[r2SCAN] Rh-Pd-Cu compound RhPdCu₆ in No. 123 (remark: metallic, and in good metals electrons carry most of the heat): electronic thermal conductivity from the Wiedemann–Franz law at 300 K = 100 W/(m·K), bulk-to-shear modulus ratio = 3.83, longitudinal elastic wave velocity (vl) = 4.89 km s⁻¹, transverse sound velocity = 2.15 km s⁻¹, average elastic wave velocity vm = 2.43 km s⁻¹, θD = 314 K, minimal lattice thermal conductivity (k_min) = 0.96 W/(m·K)
[r2SCAN+U] CaNiMoO(PO4)2 in Pnma: conduction-band effective mass along b = 11 m0, effective electron mass in the a direction = 33 m0, c-axis electron effective mass = 43 m0
[optB86b-vdW] L12 CrPt₃: μ_spin(Cr) = 2.71 Bohr magnetons, μ_spin(Pt) = 0.04 Bohr magnetons [observed: ordered moment 2.88 μB (for Cr, polarized neutron diffraction), ordered moment 0.27 μB (Cu3Au (L1_2) type, for Pt, 298 K, antiparallel to Cr moment, neutron diffraction)]
[r2SCAN] PtGe on top of c-BN(001): interfacial energy = 4.62 J/m2
[r2SCAN with HSE06 band edges] crystalline Cu on amorphous Al2O3 with 4.5 O/nm² between them (remark: a learned potential made the glass; doubtful): Schottky barrier height for holes = 2.436 eV
[r2SCAN] Sc₆Ge₂BiTe₃ in No. 12: ρλ product along the least favorable axis = 44.8 ×10⁻¹⁶ Ω m²
[r2SCAN] Ti-Au-Zn compound Ti₅AuZn₆ in No. 71: net magnetic moment μ = 0.1 Bohr magnetons per atom
[r2SCAN] cesium rubidium copper fluoride (CsRbCu₂F₈) in No. 82: energy above the convex hull = 57 meV atom⁻¹, atomisation energy per atom = 3.50 eV/atom, mass density = 4.19 g/cm^3
[PBEsol] gold indium antimonide (AuInSb) in No. 166: lowest optical-branch frequency at the BZ center (negative for an imaginary mode) = 37.92 1/cm
[r2SCAN] sillimanite (Al₂SiO₅), (210)-oriented surface, top layer a half layer of AlO, then a half layer of O, a half layer of O, a half layer of SiO₂, a half layer of Al, a half layer of SiO₂, a half layer of O, a half layer of O, AlO, Al, a half layer of AlO and O, from the bulk band edges: surface ionization potential (IP) = 8.0 eV
[r2SCAN] CaCo4As2 in P42/mnm: calcium 3d density of states at the Fermi energy per eV per calcium atom = 0.18, cobalt 3d density of states at the Fermi energy per eV per cobalt atom = 0.93, arsenic 4s density of states at the Fermi energy per eV per arsenic atom = 0.020, arsenic 4p density of states at the Fermi energy per eV per arsenic atom = 0.35
[r2SCAN] copper vanadium sulfide (CuVS₂) in No. 194: maximum sphere-projected spin moment = 0.93 Bohr magnetons
[r2SCAN with spin–orbit coupling] PbSb₂Te₄ in No. 166, electrons as charge carriers (remark: The undoped crystal's own electrons and holes change the coefficient by 10 μV/K or more up to 10¹⁸ per cm³ at 300 K, up to 10¹⁹ at 600 K and up to 10²⁰ at 900 K, and the second set's often at heavier doping and lower temperature too. Those values, of which some even have their sign reversed, hang on the gap, and on giving electrons and holes the same relaxation time. r2SCAN usually makes a gap too narrow. HSE06 gives these bands a gap of 0.12 eV): maximum S²σ/τ at 300 K for abs(S) ≥ 100 μV/K = 2.2 ×10¹⁰ W/(m K² s)
[MACE-MPA-0 (machine-learned potential)] ScCoBC in No. 26: bulk modulus B = 156 GPa
[r2SCAN] Cu-Au-In compound Cu₄AuIn in No. 12: V/N = 14 Å3/atom
[r2SCAN+rVV10 and r2SCAN] As2TeSe2 in R3m (remark: signs depend on the cell's orientation): piezoelectric tensor component e15 = -0.77 C/m², piezoelectric tensor component e22 = 9.41 C/m², piezoelectric tensor component e31 = -0.08 C/m², piezoelectric tensor component e33 = -0.74 C/m²